formula, space group, method, remark, result, expt.
K2As, R-3m, DD-RSH-CAM with spin-orbit coupling, -, calculated E_g 0.76 eV, -
NiMo6S8, P1, "a learned potential, on a structure that the potential relaxed and DFT didn't", -, "equilibrium volume V_0 from ML force field relaxation only (no DFT relaxation) 17.51 Å³ per atom; MLIP formation energy (MLIP-relaxed structure, no DFT relaxation) -0.689 eV per atom; MLIP energy above competing phases (MLIP-relaxed structure, no DFT relaxation) 72 meV atom⁻¹", -
LiIr, P6_3/mmc, r²SCAN, -, density 12.47 g/cc; ΔE vs. competing phases 26 meV atom⁻¹; E_coh 4.61 eV per atom; D(E_F) 0.54 per eV per atom, -
Mg4H5F3, Imm2, PBE, -, "directionally averaged hole effective mass (harmonic mean) 1.353 m_0; E_mix (ref. MgF2 and MgH2, both P42/mnm) 21.50 meV atom⁻¹", -
Co4BeGaSi2, R-3m, r²SCAN, -, K_0 227 GPa, -
YAuO2, P6_3/mmc, PBE, -, cell volume per atom 16.8 Å³ per atom, -
WMo5Pt2, P-4m2, PBE, -, density of states within about 0.2 eV of the Fermi energy 0.929 states/eV per atom, -
BeZnS2, P-4m2, LDA, without LO-TO splitting, highest Γ-point phonon frequency 579 cm^-1, -
HfZrC2, R-3m, MACE-MPA-0 (machine-learned potential), without LO-TO splitting, highest Γ-point phonon frequency 686 cm^-1, -
LuNiCdIn4, P4/mmm, r²SCAN, -, cell volume per atom 21.4 Å³ per atom, -
ZrNbS6, Pm, r2SCAN+D4, -, E_f -1.18 eV per atom, -
Cs3IO2(IO3)2, Cm, HSE06, -, calculated E_g 2.80 eV, -
CaY2Te4, R-3m, PBE, -, E_f -1.46 eV per atom, -
NaAl2SbTe2, I-4m2, HSEsol, -, calculated E_g 1.74 eV, -
rhombohedral BiAlO3, -, r2SCAN+D4, -, net magnetization 0.00 μ_B/atom, -
HT-clinoenstatite MgSiO3, -, r²SCAN, -, cell volume per atom 10.8 Å³ per atom, MgSiO3 (Pbca): volume = 10.40 Å³/atom (diffraction)